Simulation summary

At the r2SCAN meta-GGA level, mercury at the gallium position (HgGa) (site 1 of 2) in GaIn₂Sb₃ (space group P3m1, No. 156) (1 in every 8 substituted) shows a substitution energy E_sub of 0.8 eV.
According to r2SCAN+U, Cu₃F₄K₂O₁₂P₄ (space group P2₁/c, No. 14) has a convex hull distance ΔE_hull of 0.0 meV/atom and a density ρ of 3.43 g/cm³.
At the r2SCAN+rVV10 level, BaC₈F₃K₁₉N₁₆O (space group C2, No. 5) shows a modulus of rigidity of 15 GPa and a modulus of elasticity of 39 GPa.
According to PBEsol+U+V (U and V by linear response), 2H-BaCoO₃ (space group P6₃/mmc, No. 194) (element: Co) has a fundamental gap from Hubbard-corrected PBEsol (PBEsol+U+V) of 1.87 eV.
According to r2SCAN with HSE06 band edges, a carbon interstitial (Cᵢ) in Al₃C₃Sc (space group P6₃/mmc, No. 194) (at the chemical potential limit most favorable to the defect) has a formation energy E_f of the defect with charge +4 for a Fermi level at the top of the valence band of 3.55 eV, a formation energy E_f of the defect with charge +3 for a Fermi level at the top of the valence band of 4.00 eV and a formation energy E_f of the defect with charge +1 for a Fermi level at the top of the valence band of 4.16 eV.
At the GGA-PBEsol level, SiV₂ (space group I4/mcm, No. 140) shows a mean atomic volume of 13 A^3/atom.
At the HSE06 hybrid DFT level, melilite-type Ba₂Ge₂O₇Zn shows a calculated smallest valence-to-conduction band separation at the same k-point of 5.17 eV and a calculated SOC-corrected band gap of 5.04 eV.
According to GGA-PBEsol, NbTiZn₂ (space group P4/mmm, No. 123) has a softest optical mode frequency at q = 0 (negative if unstable) of 151.8 cm⁻¹, a phonon-limited basal-plane resistivity at 300 K of 15.63 μΩ cm, a phonon-limited electrical resistivity ρc at 300 K of 28.28 μΩ cm, an electron-phonon coupling strength λ of 0.379 and a conduction-electron mean free path at 300 K of 6.565 nm.
At the r2SCAN+rVV10 with HSE06 band edges level, terbium at the strontium position (TbSr) in cubic antiperovskite BiNSr₃ (remark: 4f levels left out) shows a trap level Et − Ev (0/+1) of 0.92 eV and a trap depth Ec − Et (0/+1) of 0.01 eV.
At the r2SCAN+rVV10 level, C₁₈H₄₈GeSi₄ (space group R3, No. 146) shows an effective mass of electrons in the (001) plane of 0.90 m0 and an electron effective mass along [001] of 1.5 m0.
At the DFT-LDA level, C₆H₈Cl₆Cu₂N₄ (space group P1̄, No. 2) (-2.4% equibiaxial strain in (001), other strain components zero) (remark: not the ground state) shows a magnetic moment of 0.0 μB per atom.
According to AM05, ordered Mg₀.₁₂₅Zn₀.₈₇₅S₀.₆₂₅Se₀.₃₇₅ (space group P3m1, No. 156) has a CBM effective mass of 0.15 m0.
According to r2SCAN meta-GGA, tetragonal O₃PbTi (biaxially strained by +1.5% in the (110) plane) has a strain-induced change in total energy of 3.022 meV/atom and a mean in-plane stress (negative in compression) of 2.763 GPa.
According to r2SCAN meta-GGA, Ag₅Ra₂S₆Yb (space group C2/m, No. 12) has an average Bader volume of Ag of 19.9 Å^3, an average Bader volume of Ra of 29.6 Å^3, an average Bader volume of Yb of 15.3 Å^3 and an average Bader volume of S of 26.6 Å^3.
According to r2SCAN meta-GGA, NaS₄YZr (space group P2/m, No. 10) has a nearest-neighbour bond length d(Zr–S) of 2.54 Å, a nearest-neighbour bond length d(Y–S) of 2.70 Å and a nearest-neighbour bond length d(Na–S) of 2.95 Å.
According to r2SCAN with independent particles and HSE06's gap, where absorption reaches 1 per μm, B₁₀Ba₂O₁₇ (space group P1̄, No. 2) (r2SCAN-optimized structure) (remark: by direct transitions alone, 0.28 eV above the indirect gap) has a calculated optical gap of 7.91 eV.
According to r2SCAN meta-GGA, a (001)-oriented surface of Al₂CaGa₂ (space group I4/mmm, No. 139) (a half layer of Ca termination above Ga) has a direction-averaged surface stress (tensile positive) of 2.8 N/m.
At the r2SCAN+rVV10 level, Ba₂Se₂SiTe₂ (space group P2₁/m, No. 11) (remark: without LO-TO splitting) shows an ω_max(Γ) of 411 cm⁻¹.
According to SCAN, Ba2AuBi (space group Fm-3m) has a mean atomic volume of 36 A^3/atom.
At the r2SCAN+U level, CoGeO₄Zn (space group Cmcm, No. 63) shows a Curie–Weiss θ of -12 K.
At the PET-MAD (a learned potential that was trained on r2SCAN), at its own relaxed structure and not DFT's level, pyrite-type RuS₂ (space group Pa3̄, No. 205) shows an E_f of -0.7 eV/atom. In the lab, RuS2 (Pa-3) shows a formation enthalpy of -205.9 kJ/mol (298 K).
At the OFR2 level, AlCdPS (space group R3m, No. 160) shows a direction-averaged hole mass mh (harmonic mean) of 0.362 m0.
According to r2SCAN+U, EuCo2As2 (space group I4/mmm) has a Curie point temperature of 184 K, a mean-field estimate of the ordering temperature of 230 K and a magnon bandwidth W of 244 meV.
According to r2SCAN meta-GGA, ScPdSn2 (space group P4/mmm) has a width of the energy range where the principal components of Re ε differ in sign of 0.00 eV and an average interband ε₂ between 800 and 2500 nm of 29.